Computed values

Au3Sn6BiSb2 [C2/m], +1.5% uniaxial strain along [001] by r²SCAN+SOC => DOS within ~0.4 eV of E$_F$ 0.439 states/eV per atom
KSbTe$_2$ [R3m] by DFT (r2SCAN) => lowest ω$_{opt}$(Γ) (< 0 if imaginary) 61.46 cm⁻¹
CaRhAs [P-62m] by DFT (r2SCAN) => stiffness coefficient c$_{11}$ 178 GPa, stiffness coefficient c$_{12}$ 58.1 GPa, stiffness coefficient c$_{13}$ 64.8 GPa, stiffness coefficient c$_{33}$ 200 GPa, stiffness coefficient c$_{44}$ 65.9 GPa
amorphous germanium-tellurium-sulfur (34 at.% Ge, 30 at.% Te and 36 at.% S) by r²SCAN+rVV10 (remark: a learned potential made the glass; this method failed its lab check; its conductivities tend to be low) => thermal conductivity at 600 K from Allen-Feldman theory 0.152 W/m-K
TiTa$_6$Nb$_2$ [P-3m1] by HSEsol => DOS within ~0.2 eV of E$_F$ 1.103 states/eV per atom
AmAt$_2$·2H$_2$O [C2/c] by DFT (r2SCAN) => cell volume per atom 18.2 Å3/atom
LiNbO3-type magnesium metastannate by a fit to the RPA's screening (on r²SCAN's bands) => inverse screening length μ 1.43 Å⁻¹
RbNa$_2$NiO$_2$ [I4/mmm] by DFT (r2SCAN) => E$_{form}$ -1.20 eV/atom
Tl3SbS3 [R3m], F on S's site, in the growth that favours it most by r²SCAN+rVV10 with HSE06 band edges => formation energy at the VBM for charge state +1 -0.60 eV, formation energy at the VBM for charge state -1 2.41 eV
rock-salt europium sulphide [Fm-3m] by DFT (LDA) => orientation-averaged shear modulus G 48.6 GPa, E (polycrystalline average) 118 GPa, isotropic Poisson ratio ν 0.211, stiffness matrix element C11 186 GPa, stiffness matrix element C12 8.9 GPa, stiffness matrix element C13 8.9 GPa; vs lab value: C11 130 GPa (ultrasonic velocity), C12 11 GPa (cubic, 77 K)
KSb [Pnma] by DFT (r2SCAN) => net magnetization 0.00 μB per atom
CaPd$_2$P$_2$ [P4/nmm] by DFT (r2SCAN) => ρλ product along the least favorable axis 29.8 ×10⁻¹⁶ Ω m²
YIr4Sn6 [I-42m] by DFT (r2SCAN) => mean Y Bader volume 16.4 Å³, mean Ir Bader volume 23.3 Å³, mean Sn Bader volume 21.1 Å³
Sr2Zn2In2CdGa3 [C2] by DFT (r2SCAN) => cell volume per atom 23.1 Å3/atom
SrMg9Al2 [I41/amd] by DFT (r2SCAN) => Mg–Al nearest-neighbor distance 2.93 Å, Sr–Mg nearest-neighbor distance 3.74 Å
VAs$_2$O$_7$ [P2$_1$] by r²SCAN+U => convex hull distance ΔE$_{hull}$ 7 meV atom⁻¹, theoretical density 3.78 g/cm3
β-Mn-type Mo$_3$Al$_2$C(110) surface, terminated by 2 Mo over 2 Al by DFT (r2SCAN) => isotropic surface stress f (tensile positive) 1.2 N/m
BaCe$_2$CoS$_5$ [I4/mcm] by hybrid DFT (HSE06) => calculated minimum direct band gap 2.32 eV
Ni$_2$SeS [P-6m2] by r²SCAN+rVV10 => cell volume per atom 14.9 Å3/atom
K$_2$GeSe$_3$ [P-1], Se-site As ($\mathrm{As_{Se}}$), lattice site 2i, frac. coords [0.28, 0.96, 0.47] by r²SCAN+rVV10 with HSE06 band edges => unpaired electron count at charge +1 0.00, unpaired electron count at charge 0 1, unpaired electron count at charge -1 0.00
amorphous Hf-Ta-La-O (cation ratio Hf:Ta:La = 62:20:18) by r²SCAN with HSE06's shift (remark: a learned potential made the glass) => calculated Tauc gap 5.134 eV, n(633 nm) 2.096
amorphous Si$_4$N$_2$O$_5$, O monovacancy ($\mathrm{V_{O}}$) by hybrid DFT (HSE06) (remark: this method missed its lab check in oxides; a learned potential made the glass; HSE06 spreads holes too much in silica; only 3 of 6 sites gave a value; often inside a band) => standard deviation of the site distribution of vertical levels for the -1 to -2 transition, referenced to the valence band top 0.73 eV
Tl$_2$BaSnTe$_4$ [I-42m] by r²SCAN+rVV10 => convex hull distance ΔE$_{hull}$ 0.0 meV atom⁻¹, cohesive energy of the solid 3.32 eV/atom, theoretical density 6.95 g/cm3, DFT+SOC formation energy -0.733 eV/atom
Ni$_9$ZnSb$_2$ [P4/mmm] by DFT (r2SCAN) => net magnetization 0.08 μB per atom
Ca$_6$Cu$_2$Al [Immm] by DFT (r2SCAN) => imaginary part of the interband dielectric function at 3 eV 4.4, imaginary part of the interband dielectric function at 5 eV 3.0
KLi$_6$TaO$_6$ [R-3m], holes by r²SCAN with spin–orbit coupling => max. power factor/τ (T = 300 K) 6.5 ×10¹⁰ W/(m K² s), max. power factor/τ (T = 600 K) 25 ×10¹⁰ W/(m K² s), max. power factor/τ (T = 900 K) 38 ×10¹⁰ W/(m K² s)
tetragonal ZnGeAs$_2$(101) deposited on tetragonal ZnSnP$_2$(101), coincidence cell 3 by r²SCAN+rVV10 => reversible work per unit area to separate the interface into two free surfaces 1.86 J m⁻², distance between the closest film and substrate atoms 2.34 Å, interface dipole potential step -0.05 eV
Sr$_2$MgIrO$_6$ [I4/m] by DFT (r2SCAN) => compression modulus 142 GPa
L12 Pt$_3$Ge [Pm-3m] by DFT-PBEsol => lowest ω$_{opt}$(Γ) (< 0 if imaginary) 58.16 cm⁻¹
Li$_4$ON$_2$ [Imm2] by isotropic Eliashberg theory in r²SCAN => r2SCAN-based critical temperature within the isotropic Migdal–Eliashberg formalism 0.0 K
Sc6GaSe3S2 [C2/m] by DFT (r2SCAN) => imaginary part of the interband dielectric function at 0.5 eV 29, imaginary part of the interband dielectric function at 0.75 eV 16, imaginary part of the interband dielectric function at 1 eV 20, imaginary part of the interband dielectric function at 1.25 eV 15, imaginary part of the interband dielectric function at 1.5 eV 13, imaginary part of the interband dielectric function at 2 eV 8.6
Bi2MgPtO6 [P21/c], holes by HSE06 with spin–orbit coupling => Seebeck coefficient at 300 K and a carrier concentration of 1e+18 cm⁻³ 604 μV K⁻¹, Seebeck coefficient at 300 K and a carrier concentration of 1e+19 cm⁻³ 407 μV K⁻¹, Seebeck coefficient at 300 K and a carrier concentration of 1e+20 cm⁻³ 220 μV K⁻¹, Seebeck coefficient at 300 K and a carrier concentration of 1e+21 cm⁻³ 89 μV K⁻¹